Compound & Space group & System & Theory & Remark & ΔE$_{f}$ [eV atom⁻¹] & observed \\
\hline
trigonal As$_{3}$B$_{2}$In$_{4}$Sb$_{3}$ & No. 156 & - & GGA-PBEsol & - & 0.4 & - \\
AgCuAl2O4 & P-6m2 & - & r²SCAN & - & -2.2 & - \\
monoclinic CaI$_{8}$In$_{2}$ & No. 12 & - & r²SCAN+rVV10 & - & -0.9 & - \\
hexagonal Fe$_{3}$Ge$_{2}$Y & No. 194 & - & r²SCAN & - & -0.4 & - \\
monoclinic GaLa$_{4}$Sb & No. 15 & - & r²SCAN & - & -0.7 & - \\
tetragonal B$_{4}$CrNb$_{4}$Os & No. 83 & - & MACE-MPA-0 (machine-learned potential) & - & -0.6 & - \\
hexagonal C$_{32}$Si$_{31}$SnV$_{64}$ & No. 187 & - & r²SCAN & - & -0.6 & - \\
C14 Al$_{2}$Hf & - & - & B3LYP & - & -0.5 & - \\
ZnIn12Bi3 & P4/mmm & - & r²SCAN & - & 0.1 & - \\
tetragonal O$_{4}$PtTi & No. 109 & - & r²SCAN+U & - & -2.0 & - \\
tetragonal AlReSi & No. 129 & - & BLYP & - & -0.3 & - \\
Nb15VAl7SiC8 & P3m1 & - & r²SCAN & - & -0.6 & - \\
Hg2Zn3S3Te2 & R3m & - & PET-MAD-S 1.6 (machine-learned potential) & - & -0.5 & - \\
orthorhombic Mo$_{5}$Nb$_{6}$W & No. 71 & - & r²SCAN & - & -0.1 & - \\
orthorhombic Ba$_{2}$Bi$_{2}$Zn & No. 72 & - & HSE & doubtful: it includes the strain energy of another functional's geometry & -0.9 & - \\
rhombohedral S$_{2}$Sc$_{3}$ & No. 167 & - & r²SCAN & - & -1.6 & - \\
tetragonal Au$_{4}$Sc$_{5}$Ti & No. 123 & - & r²SCAN & - & -0.7 & - \\
monoclinic Ag$_{3}$Ga$_{2}$Se$_{6}$Tl & No. 12 & - & vdW-DF & doubtful: it includes the strain energy of another functional's geometry & -0.2 & - \\
orthorhombic Cr$_{2}$C (dichromium carbide) & No. 70 & - & GGA-PBEsol & - & 0.0 & - \\
monoclinic CoNiPd$_{2}$Si$_{4}$ & No. 6 & - & SevenNet-l3i5 (machine-learned potential) & - & -0.5 & - \\
Ni$_{x}$Mn$_{1-x}$TiO$_{3}$ (x = 0.5) & No. 148 & random mixed crystal & r²SCAN+U & - & -2.7 & - \\
tetragonal AlPdPt$_{2}$ & No. 127 & - & mBEEF & - & -0.8 & - \\
scacchite (manganese dichloride) & - & - & LAK & - & -1.8 & formation enthalpy -481.3 kJ/mol (hexagonal) \\
tetragonal Al$_{5}$Cu$_{4}$Pt & No. 123 & - & r²SCAN+rVV10 & doubtful: it includes the strain energy of another functional's geometry & -0.4 & - \\
PdSn4 & Ccce & - & r²SCAN & - & -0.1 & formation enthalpy -0.2798 eV/atom \\
Ba2Cd2Cu4ZnHg & C222 & - & BEEF-vdW & - & -0.1 & - \\
SrRuO3 & Pnma & - & r²SCAN & - & -2.0 & - \\
CaPb2As2O6 & C2/m & - & r²SCAN & - & -1.7 & - \\
WNb2S6 & P-6m2 & - & rev-vdW-DF2 & - & -1.1 & - \\
Mn3Co2 & I4/mmm & - & r²SCAN & - & -0.2 & - \\
monoclinic Ag$_{2}$In$_{2}$Se$_{3}$Te & No. 5 & - & r²SCAN+D3(BJ)-ATM & - & -0.5 & - \\
trigonal Ga$_{2}$MgO$_{6}$Sn & No. 164 & - & MACE-MPA-0+D3(BJ) (machine-learned potential) & - & -2.1 & - \\